At the HSE06 with spin-orbit coupling level, thallium copper gallium selenide (TlCu<sub>2</sub>GaSe<sub>4</sub>) in I-42m, tetragonal shows a theoretical E<sub>g</sub> of 0.11 eV.

According to r2SCAN, AgBiSbAs<sub>5</sub>P<sub>8</sub> in Pnma, orthorhombic has a theoretical E<sub>g</sub> of 1.34 eV.

According to HSE06, bismuth bromide (BiBr) in C2/m, monoclinic has a theoretical E<sub>g</sub> of 1.12 eV.

At the HSE06 level, SnP2S6 in C2 shows a theoretical E<sub>g</sub> of 2.55 eV. When SnP2S6 (layered rhombohedral R3) is measured, the band gap is 2.3 eV (single crystal, UV-Vis-NIR transmission).

According to DD-RSH-CAM with spin-orbit coupling, rubidium yttrium oxide (RbYO<sub>2</sub>) in P6<sub>3</sub>/mmc, hexagonal has a theoretical E<sub>g</sub> of 7.03 eV.

According to HSE06, rock salt PbSe in Fm-3m, cubic (+1.2% uniaxial strain along [001]) has a theoretical E<sub>g</sub> of 0.76 eV. In the lab, unstrained PbSe (NaCl type, Fm-3m) shows a band gap of 0.26 eV (at L).

According to r2SCAN+U, rubidium copper manganese iodide (RbCuMnI<sub>4</sub>) in I-4, tetragonal has a theoretical E<sub>g</sub> of 2.72 eV.

At the HSE06 level, epsilon-GaSe shows a theoretical E<sub>g</sub> of 1.85 eV. Experiment gives it a band gap of 2.1 eV (layered bulk, photoluminescence).

According to HSEsol, sodium barium phosphide (NaBaP) in P6<sub>3</sub>/mmc, hexagonal has a theoretical E<sub>g</sub> of 1.20 eV.

At the DD-r2SCANH with spin-orbit coupling level, SrGeO3 in Pm-3m shows a theoretical E<sub>g</sub> of 3.14 eV. Measurements on it find a band gap of 2.7 eV (cubic perovskite).

According to r2SCAN, intermetallic ReTc<sub>3</sub> in Pm-3m, cubic has a theoretical E<sub>g</sub> of 0.00 eV.

At the HSE06@PBE level, gamma-LiBO<sub>2</sub> (+1.5% biaxial strain in the (001) plane, other dimensions held) shows a theoretical E<sub>g</sub> of 9.19 eV. Experiment gives unstrained LiBO2 (P21/c) an optical gap of 7.56 eV (vacuum-UV transmission cutoff).